Computed values

| Compound | Space group | Case | Functional | Sommerfeld constant [mJ/(mol K²)] | expt. |
|---|---|---|---|---|---|
| Ni<sub>3</sub>PdCo<sub>2</sub> | P3m1 | - | PBEsol+DMFT | 117.90 | - |
| RuMo<sub>2</sub> | P4/mmm | - | PBEsol+DMFT | 11.439 | - |
| ZnCuRuSr | R3m | - | PBEsol+DMFT | 4.604 | - |
| MnLu<sub>6</sub>As<sub>2</sub> | P-62m | - | PBEsol+DMFT | 20.520 | - |
| TlCoRhTi | I-4m2 | - | PBEsol+DMFT | 25.540 | - |
| PdNiP | P4/nmm | (100) surface, 7.1 Å film | PBEsol+DMFT | 4.056 | - |
| TlNi<sub>5</sub>As | P4/mmm | - | PBEsol+DMFT | 5.180 | - |
| Nb<sub>2</sub>C<sub>3</sub> | Cmcm | - | PBEsol+DMFT | 4.080 | - |
| CuAl2-type iron digermanide (FeGe2) | - | -1.6% [001] uniaxial strain | PBEsol+DMFT | 32.79 | - |
| TaVGe<sub>4</sub> | P-1 | - | PBEsol+DMFT | 5.790 | - |
| Co<sub>5</sub>Zr<sub>4</sub>Sc | P4/mmm | (101) surface, 9.2 Å thin film | PBEsol+DMFT | 52.36 | - |
| CoCuAl4 | R-3m | - | PBEsol+DMFT | 7.236 | - |
| Heusler AlCo<sub>2</sub>Nb | - | +1.5% [001]/[110] shear strain | PBEsol+DMFT | 27.304 | - |
| W<sub>5</sub>V<sub>3</sub> | Im-3m | - | PBEsol+DMFT | 11.448 | - |
| trimolybdenum phosphide (Mo3P) | Pm-3n | at the lattice parameters of V<sub>3</sub>P | PBEsol+DMFT | 4.552 | Mo3P (I-42m): Sommerfeld coefficient = 10.32 mJ/(mol K²) (by heat capacity, on a polycrystal) |
| SmCo2Ge2 | I4/mmm | (101) surface, 3.7 Å film | PBEsol+DMFT | 18.215 | - |
| Co2PtGa3 | P4/mmm | - | PBEsol+DMFT | 6.006 | - |
| Mo<sub>2</sub>W<sub>2</sub>Ta | R-3m | (0001) surface, 9.1 Å thin film | PBEsol+DMFT | 10.585 | - |
| AlMn<sub>2</sub>CrB<sub>4</sub> | Pmmm | - | PBEsol+DMFT | 24.328 | - |
| Cu<sub>4</sub>Ti<sub>3</sub>SiGe | P-6 | - | PBEsol+DMFT | 13.140 | - |
| titanium monoarsenide (TiAs) | P-6m2 | under biaxial strain of -3% in the (0001) plane | PBEsol+DMFT | 9.352 | - |
| RhLaAsO | P4/nmm | (100) surface, 6.1 Å thin film | PBEsol+DMFT | 4.480 | - |
| FeMn | P-6m2 | - | PBEsol+DMFT | 8.028 | - |
| gamma-TiAl | P4/mmm | - | PBEsol+DMFT | 5.896 | - |